DFT results

tetragonal Bi2NiFeHf2 (I-42d) by r²SCAN (remark: without LO-TO splitting) -> top zone-centre optical mode 262 cm-1
monoclinic SnHgAg2STe3 (Cm) by r²SCAN (remark: without LO-TO splitting) -> top zone-centre optical mode 301 cm-1
triclinic Sn3Ag2GeAs6 (P1) by MACE-MPA-0 (machine-learned potential) (remark: without LO-TO splitting) -> top zone-centre optical mode 221 cm-1
tetragonal Cu2SrF8 (I-4) by r²SCAN (remark: without LO-TO splitting) -> top zone-centre optical mode 691 cm-1
monoclinic CdZnSr4As4 (Cm), fixed Ca4ZnCdAs4 cell by PBEsol (remark: without LO-TO splitting) -> top zone-centre optical mode 235 cm-1
CaCu4Sb2 (R-3m) by MACE-MPA-0 (machine-learned potential) (remark: without LO-TO splitting) -> top zone-centre optical mode 183 cm-1
triclinic SnSc2Si3O11 (P1) by HSE06+D3(BJ) (remark: without LO-TO splitting) -> top zone-centre optical mode 1097 cm-1
NbZn2Al (P4/mmm) by HISS+SOC (remark: without LO-TO splitting) -> top zone-centre optical mode 336 cm-1
rhombohedral Fe3Pt2Co3 (R-3m) by EAM (force field) (remark: without LO-TO splitting) -> top zone-centre optical mode 291 cm-1
rhombohedral Al2In2PAs3 (R3m) by SevenNet-0 (machine-learned potential) (remark: without LO-TO splitting) -> top zone-centre optical mode 308 cm-1
hexagonal MnTi6Sb2 (P-62m) by PET-OMat-S (machine-learned potential) (remark: without LO-TO splitting) -> top zone-centre optical mode 276 cm-1
LiO (P42/mnm), +1.6% uniaxial strain along [100], other dimensions held by BLYP (remark: without LO-TO splitting) -> top zone-centre optical mode 808 cm-1 [experiment: unstrained LiO (P63/mmc): highest zone-centre phonon = 790 cm⁻¹ (powder, Raman)]
CrPd3Cu3 (P63/m) by PBEsol (remark: not the ground state; without LO-TO splitting) -> top zone-centre optical mode 241 cm-1
orthorhombic H5NCl2 (Imm2), at a pressure of 8 GPa by rVV10 (remark: without LO-TO splitting) -> top zone-centre optical mode 3206 cm-1
27R-SiC, (0001)-plane biaxial strain: +0.8% by r²SCAN (remark: without LO-TO splitting) -> top zone-centre optical mode 955 cm-1 [experiment: unstrained SiC (3C (zinc blende), F-43m): highest zone-centre phonon = 797.5 cm⁻¹ (292 K, FTIR reflectance)]
orthorhombic Ca3SeC3 (Cmmm), +1% strain applied along the [010] axis by PBEsol+D4 (remark: without LO-TO splitting) -> top zone-centre optical mode 1669 cm-1